DFT results

formula	symmetry	system	theory	calculated E_gap [eV]	experiment
C2 K1 O6 V1	P-1, no. 2	-	r2SCAN+U	1.6	-
NpAl2	P6/mmm	-	HSE	0.0	NpAl2 (MgCu2 type, Fd-3m): band gap 0 eV (metallic, no gap)
rock-salt InN	Fm-3m	at 1 GPa	r²SCAN	0.5	InN (phase not stated): band gap 0.7 eV (298 K, low doping, approximate)
Pd1 Te4 Y5	-	(110)-oriented film, approximately 13 Å thick, indexed in the ordered unit cell, with Se on the outermost Te sites	HSE	0.0	-
Be1 Cd1 Se1 Te1	Pmm2, no. 25	under biaxial strain of +0.5% in the (100) plane	DFT-LDA	0.8	-
Au2 Ba3 P4 Zn2	P-3m1, no. 164	(0001) biaxial strain, ε_∥ = -3%, ε_⊥ = 0	r²SCAN	0.0	-
LiCe2O2S2	C2/m	-	HSE	0.2	-
Ca1 O6 Pd1 Pt2	Cmmm, no. 65	-	HSE	1.9	-
Ti₃C₂Ge MAX phase	-	(0001) biaxial strain, ε_∥ = +1.6%, ε_⊥ = 0	GGA-PBEsol	0.0	unstrained Ti3C2Ge (MAX phase, P63/mmc): band gap 0 eV (a metal, no gap)
Cd3TeSe2	Fdd2	-	HSE	1.4	-
Ag2CdSiSe4	I-42m	-	HSE	1.4	-
Rh5Pt2	I4/mmm	(101) surface, 8.0 Å film	HSE	0.0	-
Rh1 Si3 Y2	P6/mmm, no. 191	-	r²SCAN	0.0	-
Ag1 Hg2 In1 Se4	Cm, no. 8	-	HSE	0.2	-
O6 Ru2 S1	P2/c, no. 13	-	r2SCAN+rVV10	0.9	-
As1 Bi1 Cd2 Rb2	P4mm, no. 99	-	HSE	0.4	-
YAu2Ga2	P4/nmm	(100) surface, 10.6 Å film	HSE	0.0	-
Be3 Mg1 Se4	P6₃mc, no. 186	-	r2SCANh	4.3	-
CuNi3Se4	P-4m2	-	HSE	0.0	-
Ca2 O3 Zn1(010)	Immm, no. 71	14.0 Å slab	HSE	3.8	-
ordered Cd₀.₅Zn₀.₅Se	P-4m2, no. 115	-	DD-RSH-CAM with spin-orbit coupling	2.2	Cd0.5Zn0.5Se (alloy, F-43m): band gap 2.1 eV (experimental value quoted from Adachi's 2009 compilation)
SrTaRh2	P4/mmm	-	r²SCAN	0.0	-
Ca2 In1 Y1	P4mm, no. 99	-	r²SCAN	0.0	-
Bi2 O8 Pu1 Y1	C2/m, no. 12	-	HSE	2.0	-